Calculated properties

Within r2SCAN+rVV10, AgAs2Cl3Hg3 in C2/c, No. 15 is found to have an atomic volume of 25.6 Å^3/atom. Experiment gives it a volume of 25.30 Å³/atom (diffraction). Within PET-OMat-S (machine-learned potential), CsNaHgBi in R3m is found to have an elastic modulus C44 of 0.96 GPa and a Poisson's ratio from the Hill-averaged bulk and shear moduli of 0.315. Within r2SCAN meta-GGA, Al7Au2Ba3 in R-3m, No. 166 is found to have a g(EF) of 0.46 per eV per atom. Within r2SCAN meta-GGA, L12 FeNi3 in Pm-3m is found to have a mean phonon frequency ⟨ω⟩ for Fe atoms of 216 cm⁻¹ and a mean phonon frequency ⟨ω⟩ for Ni atoms of 211 cm⁻¹. Within r2SCAN meta-GGA, orthorhombic copper germanium selenide in Imm2, No. 44 ((010)-plane biaxial strain: +1%) (remark: without LO-TO splitting) is found to have an ω_max(Γ) of 267 cm⁻¹. Within r2SCAN meta-GGA, As6Hf2Sr3Zr in C2/m, No. 12 is found to have a reflectance at a wavelength of 450 nm of 27 %, a reflectance at a wavelength of 550 nm of 43 %, a reflectance at a wavelength of 633 nm of 44 % and a reflectance at a wavelength of 650 nm of 44 %. Within r2SCAN meta-GGA, CuMg2O3 in C2/m (at 600 K) is found to have a κL,a of 8.6 W m-1 K-1, a κL along b of 8.4 W m-1 K-1 and a κ_lat (c axis) of 7.5 W m-1 K-1. Within r2SCAN meta-GGA, InSnTi4 in C2/m, No. 12 is found to have a Sn 5s orbital occupancy per atom of 1.4, a barycentre of the filled part of the Sn 5s band referenced to the Fermi energy of -8.11 eV, a Sn 5p orbital occupancy per atom of 3.1 and a barycentre of the filled part of the Sn 5p band referenced to the Fermi energy of -3.19 eV. Within r2SCAN+rVV10, BiLa5Sb4 in Immm, No. 71 is found to have a barycentre of the filled part of the Bi 6p band referenced to the Fermi energy of -1.54 eV, a Sb 5s orbital occupancy per atom of 1.5, a barycentre of the filled part of the Sb 5s band referenced to the Fermi energy of -8.47 eV, a Sb 5p orbital occupancy per atom of 3.8 and a barycentre of the filled part of the Sb 5p band referenced to the Fermi energy of -1.66 eV. Within r2SCAN+rVV10 shifted to the HSE06 gap, MgScInCl6 in P-31c is found to have a refractive index at 589 nm (E ⊥ c) of 1.89 and a nc(589 nm) of 1.92. AlAs4GaIn3P in C2, No. 5 (under biaxial strain of -4.5% in the (100) plane, other dimensions fixed) was studied in DFT (PBEsol), where its E_strain equals 51.96 meV per atom and its ⟨σ∥⟩ (tension positive) equals -7.865 GPa. Au2Mg3Y2 in C2/m, No. 12 was studied in r2SCAN meta-GGA (remark: metallic, and in good metals electrons carry most of the heat), where its bulk-to-shear modulus ratio equals 2.18, its longitudinal acoustic velocity equals 4.02 km/s, its transverse acoustic velocity equals 2.15 km/s, its Debye sound velocity vD equals 2.40 km/s, its Debye temperature equals 252 K and its κph,min equals 0.58 W m-1 K-1.